Computed values

r2SCAN+DMFT at 600 K predicts that Ba1 Mn1 Se3 (No. 15) has a minimum of the magnetic-ion character at the VBM and at the CBM (DMFT, 0 if gapless or if the gap is set by a wide band) of 3 %.
HSE06 predicts that Li1 Mo2 O12 Y5 (No. 8) has a theoretical electronic band gap of 1.8 eV.
r2SCAN+rVV10 gives CrTa2S6 (C2/m) a theoretical direct band gap of 0.15 eV and a theoretical band gap with SOC of 0.13 eV.
r2SCAN gives Np2 Pa1 S6 (No. 71) a magnetic moment per atom of 0.8 μB/atom.
r2SCAN+rVV10 gives As1 Sb1 Sn1 Zn1 (No. 24) an rms displacement of Sb along the a axis at 298 K of 0.108 Å, a root-mean-square displacement of antimony atoms along b at 298 K of 0.106 Å, a r.m.s. amplitude of thermal vibration of Sb along the c-axis at T = 298 K of 0.103 Å, an rms displacement of As along the a axis at 298 K of 0.103 Å, a root-mean-square displacement of arsenic atoms along b at 298 K of 0.103 Å and a r.m.s. amplitude of thermal vibration of As along the c-axis at T = 298 K of 0.106 Å.
r2SCAN gives Li2AuAs (Cmcm) a mean atomic volume of 18 A^3/atom.
r2SCAN gives the oxygen vacancy in α-quartz germanium dioxide (No. 152) a metastable ε(2+/1+) − Ev of 2.24 eV and a metastable ε(1+/0) − Ev of 1.00 eV.
HSE06 predicts that α-manganese selenide (No. 225) has an ε∞ of 8.06, an optical index n of 2.84, a birefringence magnitude of 0.000, a below-bandgap Fresnel reflectance of 0.230 and a high-frequency polarizability α∞ of 6.68 Å³ per formula unit. In the lab, it shows an electronic permittivity of 8 (α, between 0.1 and 1.0 eV, infrared reflectivity dispersion analysis) and a refractive index of 2.83 (long-wavelength limit, n infinity).
r2SCAN predicts that Ca1 La1 P2 Pd2 (No. 194) has a C_abs/V of a small sphere in water (400–700 nm) of 17 μm²/μm³ and a C_abs/V of a small sphere in water (700–1350 nm) of 9.0 μm²/μm³.
HSE06 predicts that CdZnSe2 (P-4m2) has a theoretical electronic band gap of 1.8 eV. When CdZnSe2 (alloy, F-43m) is measured, the band gap is 2.1 eV (experimental value quoted from Adachi's 2009 compilation).
r2SCAN gives MgNi6As4 (P-6m2) a Drude plasma energy ħΩ_p of 3.54 eV, a root mean square (RMS) electron velocity on the Fermi surface of 3.56 ×10⁵ m/s, an interconnect figure of merit ρλ of 14.8 ×10⁻¹⁶ Ω m², a ħω_p,min of 3.15 eV, a maximum plasma frequency of 4.21 eV and a product of bulk resistivity and mean free path (ρ0λ) along the optimal axis of 11.6 ×10⁻¹⁶ Ω m².
r2SCAN+rVV10 predicts that S4 Se2 Ta1 V2 (No. 156) has a N(EF) with SOC of 0.26 per eV per atom.
r2SCAN gives Nb1 Ni1 Zn1 (No. 194) an orbital-resolved DOS at EF for Nb 4d (eV⁻¹ per Nb atom) of 0.58, an orbital-resolved DOS at EF for Ni 3d (eV⁻¹ per Ni atom) of 0.25 and an orbital-resolved DOS at EF for Zn 3d (eV⁻¹ per Zn atom) of 0.011.
r2SCAN predicts that Ag2BiSbS4 (Imma) has an electric field gradient (EFG) Vzz at bismuth nuclei of -3.66 ×10²¹ V/m², a quadrupole asymmetry parameter for bismuth of 0.27, a Bi quadrupolar coupling constant CQ (absolute value) of 37.3 MHz, a highest NQR transition frequency for Bi of 6.19 MHz, an electric field gradient (EFG) Vzz at antimony nuclei of -1.26 ×10²¹ V/m² and a quadrupole asymmetry parameter for antimony of 0.32.
PBEsol+DMFT at 600 K with a fixed double counting predicts that CoSn2 (cobalt distannide) (No. 140) (double counting: fixed, bands: pbesol, kelvin: 600) has a minimum of the magnetic-ion character at the VBM and at the CBM (DMFT, 0 if gapless or if the gap is set by a wide band) of 0.00 %.
revTPSS predicts that InF3 (indium fluoride) (No. 167) has a length of lattice vector a of 5.579 Å and a unit-cell edge length c of 14.483 Å. As measured, it has a = 5.419, c = 14.43 Å (VF3 type).